La2Pt3Al4Si [P-4m2] / r²SCAN / states at Fermi level with spin-orbit coupling: 0.54 per eV per atom / cohesive energy with spin-orbit coupling: 5.26 eV/atom
niobium dicarbide [#191] / r²SCAN / volume: 9.1 Å³/atom
ZrMo2B2 (zirconium molybdenum boride) [#127] / r²SCAN / shear modulus: 159 GPa / Young's modulus: 390 GPa
DyMoO4Cl [#12], oxygen self-interstitial, optimal growth conditions for forming the defect / r2SCAN with HSE06 band edges / formation energy with Fermi level at valence band top (charge +2): 1.67 eV / formation energy with Fermi level at valence band top (charge +1): 2.21 eV / formation energy with Fermi level at valence band top (charge 0): 3.12 eV / formation energy with Fermi level at valence band top (charge -1): 5.50 eV / formation energy with Fermi level at valence band top (charge -2): 6.94 eV
zirconium pyroarsenate(010) surface [#2] / r²SCAN / surface energy: 0.47 J/m2
cubic gallium phosphide, vacancy–cadmium defect pair (V_P–Cd_Ga) / HSE / metastable transition level above valence band (+2/+1): 0.49 eV / metastable transition level below conduction band (+2/+1): 1.75 eV / metastable transition level above valence band (+1/0): 0.10 eV / metastable transition level below conduction band (+1/0): 2.14 eV
Sc-Zr-Co compound ScZrCo2 [#123] / r²SCAN / field gradient Vzz (Sc): 0.40 ×10²¹ V/m² / field gradient's asymmetry (Sc): 0.00 / quadrupole coupling size (Sc): 2.13 MHz / highest NQR line (Sc): 0.456 MHz / field gradient Vzz (Zr): -0.76 ×10²¹ V/m² / field gradient's asymmetry (Zr): 0.00
Hf-Nb-Al compound Hf3NbAl8 [#160] / r²SCAN / shear modulus: 102 GPa / Young's modulus: 244 GPa / Poisson ratio: 0.19 / density: 6.97 g/cm³ / hydrostatic bulk modulus: 133 GPa / universal anisotropy index: 0.03
ordered Ag3In0.5Ga0.5 [#123] / r²SCAN / reflectance (450 nm): 68 % / reflectance (550 nm): 88 % / reflectance (633 nm): 88 % / reflectance (650 nm): 88 %
Ca2ScSbO6 [C2/m] / r²SCAN / electronic permittivity: 3.87 / ionic permittivity: 19.5 / refractive index: 1.97 / birefringence: 0.014 / reflectance below the gap: 0.106 / electronic polarisability: 14.3 Å³ per formula unit
TeS2 [P-3m1] / r2SCAN+rVV10 shifted to the HSE06 gap / refractive index at 589 nm (across c): 5.56 / refractive index at 589 nm (along c): 4.28
SrYAlGa3 [R3m] / GGA-PBEsol / density of states within about 0.4 eV of the Fermi level: 0.492 states/eV per atom / shear modulus (Hill average): 44.01 GPa / Young's modulus (Hill average): 107.9 GPa / highest zone-centre vibration of the computed cell: 289.0 cm⁻¹ / energy of mixing from SrYAl4 and SrYGa4 in the F-43m structure: -9.750 meV/atom / Poisson's ratio (Hill average): 0.227
spinel Co3Se4 [Fd-3m] / r²SCAN / distance to the next valence band of its spin: 0.00 eV
P4/nmm AgLaOS(001) on P4mm BaTiO3(100), fit 2 / r2SCAN+rVV10 / work of separation: 1.30 J/m² / shortest distance across: 2.21 Å / interface dipole: 2.06 eV
CoRe2O8 (cobalt rhenium oxide) [#164] / HSE / theoretical layer band gap: 4.01 eV
AgAl3As2Te2 [#115] / GGA-PBEsol (remark: doubtful: two programs disagree under PBEsol) / lattice thermal conductivity across the c axis at 300 K: 4.545 W/(m K)
NaYMg2S4 [P-3m1] / HSE / theoretical band gap: 3.48 eV
AuCu2GeTe4 [#121] / HSE (remark: doubtful: it includes the strain energy of another functional's geometry) / formation energy: -0.15 eV/atom
Y2SnSe4 (yttrium tin selenide) [#12] / r2SCAN+rVV10 / hole mass (at 4° from the normal to the bc plane): 0.37 m_e / hole mass (at 4° from c): 0.77 m_e / hole mass (along b): 0.92 m_e
P63/mmc SrIn2P2(10-10) on F-43m InP(110) / r2SCAN+rVV10 with HSE06 band edges / valence offset (film less substrate): 1.44 eV / conduction offset (film less substrate): 1.06 eV
Sc4ZrPt5 [P4/mmm] / r²SCAN / interband ε2 (3 eV): 2.6 / interband ε2 (5 eV): 19
Y-Pd-Al compound Y4PdAl [#216] / r²SCAN / states at the Fermi level: 0.95 per eV per atom
Al32AsP31 [#215] / an optimally tuned hybrid with spin-orbit coupling / theoretical band gap: 2.55 eV
zircon-type lutetium orthovanadate, uniaxial [001] strain of +2.4% / r²SCAN / volume: 12.9 Å³/atom [experimental value: unstrained LuVO4 (I41/amd): volume 12.80 Å³/atom (298 K, diffraction)]